Eu2HI2F [P-4m2] by r2SCAN+rVV10 => atomic volume 25.2 Å³/atom
BaCu₈Mg₂V₆O₂₆ [Pm] by r2SCAN+U => atomic volume 12.3 Å³/atom
MgZr4Co5 [P4/mmm] by r2SCAN => atomic volume 16.1 Å³/atom
RaSrSTe [R3m] by PBEsol => atomic volume 35.3 Å³/atom
CeNCl [R3̄m] by r2SCAN+rVV10 => atomic volume 20.4 Å³/atom
PdPt12Zn3 [P4/mmm] by r2SCAN => atomic volume 14.9 Å³/atom
ordered Ge₀.₁₂₅Si₀.₈₇₅ [P3m1], (101̄0) biaxial strain, ε = -1.5% by r2SCAN => atomic volume 19.9 Å³/atom
Cu2MoTe5 [P-6m2] by r2SCAN+rVV10 => atomic volume 24.6 Å³/atom
half-Heusler LiCdP [F4̄3m] by r2SCANh => atomic volume 18.8 Å³/atom
Pu(BH4)3 [Fm-3c] by r2SCAN => atomic volume 11.2 Å³/atom
TaW6Ti [P4/mmm] by HSE06 => atomic volume 15.9 Å³/atom
AgAu₂Zn₅ [I4/mmm] by r2SCAN => atomic volume 15.3 Å³/atom
YAg₂Au₈ [C2/m] by r2SCAN => atomic volume 18.3 Å³/atom
CsI₂Br [Pnma] by r2SCAN+rVV10 => atomic volume 42.5 Å³/atom
CuInTe2 [I-42d], -2% uniaxial strain along [100] by r2SCAN => atomic volume 30.2 Å³/atom [experimental value: unstrained CuInTe2 (I-42d): volume = 29.33 Å³/atom (diffraction)]
V₅Ru₃ [P4/mmm], (001) biaxial strain, ε = +2.25% by r2SCAN => atomic volume 13.6 Å³/atom
Na3TaSe2S2 [Fmm2] by AM05 => atomic volume 30.6 Å³/atom
Y₃CSb [Cmmm] by r2SCAN => atomic volume 23.7 Å³/atom
HfTaMn [Imma] by r2SCAN => atomic volume 17.3 Å³/atom
AgAlGeS₄ [C2] by PET-MAD-S 1.6 (machine-learned potential) => atomic volume 22.7 Å³/atom
(Fe₀.₂₅Ni₀.₇₅)₂MnAl [I4/mmm], randomly mixed alloy by r2SCAN => atomic volume 12.0 Å³/atom
Li2PaTi2S6 [C2/m] by r2SCAN => atomic volume 19.5 Å³/atom
In₃Se₄ [C2/m] by r2SCAN+rVV10 => atomic volume 26.8 Å³/atom
Sr₄InP [C2/c] by r2SCAN => atomic volume 38.0 Å³/atom